First-principles data

* OsSbP (space group Pmn2$_1$, orthorhombic): GGA-PBEsol enthalpy of formation -0.27 eV atom⁻¹
* Pb$_3$SeOI$_2$ (space group Cm, monoclinic): GGA-PBEsol enthalpy of formation -0.74 eV atom⁻¹
* Sn$_6$PdBa$_2$ (space group P$\bar{3}$m1, trigonal): r²SCAN enthalpy of formation -0.56 eV atom⁻¹
* LiAs$_3$O$_8$ (space group P2$_1$/c, monoclinic): r2SCAN+rVV10 enthalpy of formation -1.43 eV atom⁻¹
* Cd$_2$MgSeTe$_2$ (space group Immm, orthorhombic): r²SCAN enthalpy of formation -0.67 eV atom⁻¹
* Mn$_5$Sr$_5$O$_{13}$ (space group P4/m, tetragonal): r2SCAN+U enthalpy of formation -2.59 eV atom⁻¹
* GaCo$_2$Hf (space group Pm$\bar{3}$m, cubic): SCAN+rVV10 (remark: doubtful: it includes the strain energy of another functional's geometry) enthalpy of formation -0.43 eV atom⁻¹
* Ga$_{20}$AuY$_{11}$O$_{48}$ (space group C2, monoclinic): r2SCANh enthalpy of formation -2.70 eV atom⁻¹
* CuCa$_2$O$_2$Cl$_2$ (space group I4/mmm, tetragonal): GGA-PBEsol enthalpy of formation -2.14 eV atom⁻¹
* Be2GeTe4 (space group I-42m): r2SCAN+rVV10 enthalpy of formation -0.26 eV atom⁻¹
* C$_7$H$_7$IO (space group Pca2$_1$, orthorhombic): r2SCAN+rVV10 enthalpy of formation -0.09 eV atom⁻¹
* VInO$_4$-I: r²SCAN enthalpy of formation -2.26 eV atom⁻¹
* Pb2Ta2O7 (space group C2/m): WC (remark: doubtful: it includes the strain energy of another functional's geometry) enthalpy of formation -2.27 eV atom⁻¹
* RuW$_2$Si$_3$ (space group P2$_1$, monoclinic): r²SCAN enthalpy of formation -0.27 eV atom⁻¹
* Co$_2$W (space group Fd$\bar{3}$m, cubic): GGA-PBEsol enthalpy of formation -0.03 eV atom⁻¹
* H$_2$GaCl$_5$ (space group P1, triclinic): HSE06+D3(BJ) enthalpy of formation -0.94 eV atom⁻¹
* InAgSiSe$_4$ (space group I$\bar{4}$, tetragonal): r2SCAN+D3(BJ) enthalpy of formation -0.52 eV atom⁻¹
* Co2Al3 (space group I4/mmm): r²SCAN enthalpy of formation -0.46 eV atom⁻¹
* YFeSi (space group Pnma): GGA-PBEsol enthalpy of formation -0.64 eV atom⁻¹
* Ga$_4$Pd$_8$Ca (space group I4/mmm, tetragonal): r²SCAN enthalpy of formation -0.64 eV atom⁻¹
* Ga$_6$PAs$_5$ (space group P$\bar{4}$m2, tetragonal): LDA (remark: doubtful: it includes the strain energy of another functional's geometry) enthalpy of formation -0.33 eV atom⁻¹
* Ti3SiC2 (space group P63/mmc): r2SCAN+D4 enthalpy of formation -0.95 eV atom⁻¹
* Ni$_5$In (space group P$\bar{6}$2m, hexagonal): MACE-MPA-0 (machine-learned potential) enthalpy of formation 0.00 eV atom⁻¹
* MnCo$_2$Si (space group P4/mmm, tetragonal): r²SCAN enthalpy of formation -0.41 eV atom⁻¹ [lab value: MnCo2Si (Fm-3m): formation enthalpy = -169 kJ/mol (at 298 K, by direct synthesis calorimetry)]